Simulation summary

CuO$_{8}$W$_{2}$Zn [P-1] by r2SCAN (remark: the magnetic order is undecided) → net magnetic moment μ 0.1 μ_B/atom
K2Ag(CO3)2 [C2/m] by r2SCAN → distance to the convex hull 0.0 meV atom⁻¹, atomization energy per atom 4.85 eV/atom, calculated density 3.23 g/cc
Ra4RhI4 [C2/m] by r2SCAN+rVV10 → electron occupation of the 4d subshell per rhodium atom 9.1, normalized first moment of the occupied Rh 4d projected density of states about E$_{F}$ -1.75 eV, electron occupation of the 5p subshell per iodine atom 5.7, normalized first moment of the occupied I 5p projected density of states about E$_{F}$ -4.58 eV
Cu2ZnGeSe4 [Fmm2] by AK13 → median photon energy of the optical transitions 3.908 eV
Al$_{3}$CaPd$_{2}$ [Cmcm] by r2SCAN → Pd quadrupolar coupling magnitude 104 MHz, maximum palladium nuclear quadrupole resonance (NQR) frequency 31.0 MHz
W2O5 [P2/m] by r2SCAN+U → ħω_p 3.35 eV, rms band velocity at the Fermi level 6.61 ×10⁵ m/s, interconnect figure of merit ρλ 31.8 ×10⁻¹⁶ Ω m², minimum plasma energy ħω_p 0.22 eV, plasma frequency along the direction where it is highest 5.78 eV, best-axis ρλ 10.8 ×10⁻¹⁶ Ω m²
F$_{6}$GaY [Fm-3m], mobile electrons by r2SCAN with spin–orbit coupling → Seebeck coefficient (1e+18 cm⁻³ doping, 900 K) -573 uV/K, Seebeck coefficient (1e+19 cm⁻³ doping, 900 K) -376 uV/K, Seebeck coefficient (1e+20 cm⁻³ doping, 900 K) -188 uV/K
calcium magnesium diphosphate (CaMgP$_{2}$O$_{7}$) [P-1], (101) facet, terminated by 2 O over Mg, from the bulk band edges by r2SCAN → VBM depth below vacuum 7.8 eV
diamond-cubic Ge [Fd-3m], Ga on Ge's site next to interstitial Li by HSE06 (remark: shallow levels aren't counted) → charge state stable across the entire band gap 0 e
CoHf$_{2}$Pd [C2/m] by r2SCAN → DOS(E$_{F}$) (with SOC) 0.43 per eV per atom
ordered In$_{0.5}$Al$_{0.5}$Se [C2/c], hole-type charge carriers by HSE06 with spin–orbit coupling → Seebeck coefficient (1e+18 cm⁻³ doping, 300 K) 442 uV/K, Seebeck coefficient (1e+19 cm⁻³ doping, 300 K) 249 uV/K, Seebeck coefficient (1e+20 cm⁻³ doping, 300 K) 92 uV/K, Seebeck coefficient (1e+21 cm⁻³ doping, 300 K) 29 uV/K
ordered InAs$_{0.8}$Sb$_{0.2}$ [I-4m2] by PBEsol → modulus of rigidity (Hill average) 24.57 GPa, polycrystalline Young's modulus (Hill) 63.76 GPa, elastic tensor component C$_{11}$ 90.70 GPa, elastic tensor component C$_{12}$ 25.77 GPa, elastic tensor component C$_{13}$ 41.69 GPa, elastic tensor component C$_{33}$ 73.15 GPa
tetragonal molybdenum(IV) oxide by HSE06 (remark: without LO-TO splitting) → top zone-centre optical mode 580 cm⁻¹ [lab value: MoO2 (monoclinic, P21/c): highest zone-centre phonon = 740 cm⁻¹ (film, Raman spectroscopy)]
amorphous Al0.8Nd0.2O1.5 on GaN by r2SCAN with hybrid band edges (remark: a learned potential made the glass; 4f levels left out) → valence-edge offset (barrier for holes) 1.444 eV
Ba8MgAg2 [Cm] by r2SCAN → ħω_p 1.35 eV, rms band velocity at the Fermi level 2.02 ×10⁵ m/s, interconnect figure of merit ρλ 59.0 ×10⁻¹⁶ Ω m², minimum plasma energy ħω_p 1.14 eV, plasma frequency along the direction where it is highest 1.47 eV, best-axis ρλ 50.7 ×10⁻¹⁶ Ω m²
Au$_{2}$BaF$_{12}$ [P1] by r2SCAN+rVV10 → elastic stiffness constant C$_{44}$ 5.7 GPa, elastic stiffness constant C$_{55}$ 7.1 GPa, elastic stiffness constant C$_{66}$ 9.7 GPa, elastic stiffness constant C$_{14}$ 0.4 GPa, elastic stiffness constant C$_{15}$ 0.2 GPa, elastic stiffness constant C$_{16}$ 0.3 GPa
HfPd$_{2}$Sb [P4/mmm] by r2SCAN → imaginary part of the interband dielectric function at 0.5 eV 14, imaginary part of the interband dielectric function at 0.75 eV 14, imaginary part of the interband dielectric function at 1 eV 18, imaginary part of the interband dielectric function at 1.25 eV 19, imaginary part of the interband dielectric function at 1.5 eV 20, imaginary part of the interband dielectric function at 2 eV 28
Ga$_{2}$SrTe$_{4}$ [Cccm] by r2SCAN with spin–orbit coupling (remark: The undoped crystal's own electrons and holes change the coefficient by 10 μV/K or more up to 10¹⁸ per cm³ at 600 K and up to 10¹⁹ at 900 K, and the second set's often at heavier doping and lower temperature too. Those values, of which some even have their sign reversed, hang on the gap, and on giving electrons and holes the same relaxation time. r2SCAN usually makes a gap too narrow. HSE06 gives these bands a gap of 0.85 eV) → intrinsic electrical conductivity in the c direction divided by the relaxation time at room temperature 4.4e-05 ×10¹⁸ per Ω m s, intrinsic electrical conductivity in the c direction divided by the relaxation time at 600 K 0.022 ×10¹⁸ per Ω m s, intrinsic electrical conductivity in the c direction divided by the relaxation time at 900 K 0.23 ×10¹⁸ per Ω m s
Ca$_{4}$NSbTe [Cmcm] by r2SCAN → static k value 17
CaMgAuAl [Cmc21] by r2SCAN → enthalpy of formation -0.6 eV/atom
α-tellurium(IV) oxide, (001) facet, terminated by O over Te, from the bulk band edges by HSE06 → VBM depth below vacuum 6.7 eV
wurtzite cadmium(II) telluride, (21-30) facet, terminated by CdTe over CdTe by r2SCAN+rVV10 → γ$_{surf}$ 0.3 J m-2
glassy Co$_{0.6}$Zr$_{0.15}$P$_{0.25}$ by r2SCAN (remark: a learned potential made the glass) → mass density (ρ) 7.50 g/cc
C15 ZrCo2 [Fd-3m], (100) surface, ending in 2 Co over Zr by r2SCAN → work function φ 4.1 eV
FeRh$_{2}$S$_{4}$ [Fd-3m], (111) facet, terminated by half a layer of Rh over S by r2SCAN → calculated band gap at the surface 0.00 eV
H$_{2}$SeSr$_{2}$ [P-3m1] by HSE06 → calculated smallest direct gap 3.667 eV
ScZr$_{4}$ [I4/m] by r2SCAN → imaginary part of the interband dielectric function at 0.5 eV 81, imaginary part of the interband dielectric function at 0.75 eV 46, imaginary part of the interband dielectric function at 1 eV 40, imaginary part of the interband dielectric function at 1.25 eV 30, imaginary part of the interband dielectric function at 1.5 eV 24, imaginary part of the interband dielectric function at 2 eV 17
P$_{3}$Sc$_{4}$Te [P6$_{3}$/mmc], V$_{\mathrm{P}}^{0}$ (site 1 of 2), 48-atom cell, μ$_{i}$ = μ$_{i}$(pure element) by r2SCAN → defect formation energy 3.7 eV
erbium pyrosilicate (Er$_{2}$Si$_{2}$O$_{7}$) [P2$_{1}$/c] by r2SCAN → bulk modulus B 152 GPa
beta-cristobalite aluminum orthophosphate by PBEsol → volume 18 Å³/atom [lab value: AlPO4 (P3221): volume = 12.88 Å³/atom (298 K, diffraction)]
silver(I) nitrate [R3c, rhombohedral], Ho substitutional on Ag by HSE06 (remark: further charges may be stable; 4f levels left out) → (1+/2+) level relative to the valence band maximum 1.87 eV, (1+/2+) level's depth below the conduction band minimum 1.71 eV
Hf$_{5}$Ta$_{2}$ [I4/mmm] by PET-MAD-S 1.6 (machine-learned potential) → enthalpy of formation 0.1 eV/atom